Computed values

CaCo2B2 (I4/mmm) by a learned potential, at 300 K with vibrations, on a structure that the potential relaxed and DFT didn't → vibrationally corrected equilibrium volume at 300 K (machine learning interatomic potential) 12.59 Å^3/atom
rock-salt ScAs (Fm3̄m, #225) by a learned potential, at 300 K with vibrations, on a structure that the potential relaxed and DFT didn't → vibrationally corrected equilibrium volume at 300 K (machine learning interatomic potential) 20.38 Å^3/atom; vs measured: volume = 20.39 Å³/atom (diffraction)
Mg₅Rh₆Sb₆ (magnesium rhodium antimonide) (Im3̄m, #229) by a learned potential, at 300 K with vibrations, on a structure that the potential relaxed and DFT didn't → vibrationally corrected equilibrium volume at 300 K (machine learning interatomic potential) 18.99 Å^3/atom
Pt₂AlTaO₈ (platinum aluminum tantalum oxide) (Imm2, #44) by a learned potential, at 300 K with vibrations, on a structure that the potential relaxed and DFT didn't → vibrationally corrected equilibrium volume at 300 K (machine learning interatomic potential) 10.53 Å^3/atom